First-principles data

Compound & Symmetry & Case & Functional & Remark & Result & measured \\
\hline
Sr$_3$Ga$_2$As$_4$ & C2/m & uniaxially strained by +1% along [010] & HSE & doubtful & calculated minimum vertical band gap 0.478 eV & - \\
Rb$_3$BAs$_2$ & C2/c & under an applied pressure of 1.5 GPa & MS0 & - & calculated minimum vertical band gap 2.151 eV & - \\
TiSi$_4$C$_5$ & I$\bar{4}$m2 & - & BLYP & - & calculated minimum vertical band gap 1.281 eV & - \\
Na4GaCl5 & C2/m & -2% biaxial strain in the (001) plane & HSE & - & calculated minimum vertical band gap 4.856 eV; strain-induced change in total energy 3.251 meV per atom; direction-averaged in-plane stress σ$_{ip}$ (positive for tension) -0.978 GPa & - \\
AlGa$_3$S$_4$ & C2 & - & EV93 & - & calculated minimum vertical band gap 2.045 eV & - \\
Ta$_2$S$_5$ & C2/c & - & HSE & - & calculated minimum vertical band gap 1.128 eV & - \\
Cs$_2$RbTl$_3$I$_6$ & C2/m & ε$_{biax}$ = -3.6% in the (001) plane & TASK & - & calculated minimum vertical band gap 5.146 eV & - \\
BaMgOPo & P63mc & - & HSE & - & calculated minimum vertical band gap 2.582 eV & - \\
CaLa$_2$ZrO$_6$(10$\bar{1}$0) slab & R$\bar{3}$ & film thickness 3.4 Å & HISS+SOC & - & calculated minimum vertical band gap 4.819 eV & - \\
Li2MgSiS4 & I-4 & - & r²SCAN & - & calculated minimum vertical band gap 4.091 eV & - \\
C$_{12}$H$_{14}$Ru & P2$_1$2$_1$2$_1$ & under an applied pressure of 4.5 GPa & rVV10 & - & calculated minimum vertical band gap 2.739 eV & - \\
BaCaAsF & P4/nmm & - & r2SCAN+SOC & - & calculated minimum vertical band gap 2.039 eV & - \\
GaPOS3 & P1 & - & evGW@r2SCAN & - & calculated minimum vertical band gap 5.498 eV & - \\
zinc-blende CdS & F-43m & +2% biaxial strain in the (111) plane & GGA-PBEsol & - & calculated minimum vertical band gap 0.869 eV & unstrained CdS (sphalerite, F-43m): band gap = 2.42 eV (298 K) \\
HgZnSeS & Cc & -2.4% uniaxial strain along [010] & HSE & - & calculated minimum vertical band gap 1.265 eV; strain-induced change in total energy 2.938 meV per atom; uniaxial stress σ (positive in tension) -1.607 GPa & - \\
LiSbTe$_2$ & R$\bar{3}$m & - & r²SCAN & - & calculated minimum vertical band gap 1.032 eV & - \\
PSF$_3$ & Pmn2$_1$ & under an applied pressure of 2 GPa & HLE17 & - & calculated minimum vertical band gap 5.343 eV & - \\
Ca$_3$SiO & Imma & uniaxially strained by -1% along [100] & mBJ & - & calculated minimum vertical band gap 0.475 eV & unstrained Ca3SiO (Imma): band gap = 0.87 eV (powder, diffuse reflectance) \\
Sr$_2$HfTe$_4$ & Pbam & - & RS-DDH+SOC & - & calculated minimum vertical band gap 0.929 eV & - \\
Si5Ge4Sn & Imm2 & +2.4% uniaxial strain along [001], other dimensions held & r²SCAN & - & calculated minimum vertical band gap 0.339 eV & - \\
monoclinic AgCNS & - & - & N12-SX & - & calculated minimum vertical band gap 3.731 eV & - \\
Mg$_2$Pb$_3$SSe$_4$ & R3m & - & r²SCAN & - & calculated minimum vertical band gap 1.225 eV & - \\
LiLuRhSb & F-43m & - & HISS & - & calculated minimum vertical band gap 1.355 eV; hole effective mass (harmonic mean over directions) 0.197 mₑ & - \\
MgHgZn$_2$S$_4$ & P3m1 & - & r²SCAN & - & calculated minimum vertical band gap 1.433 eV & - \\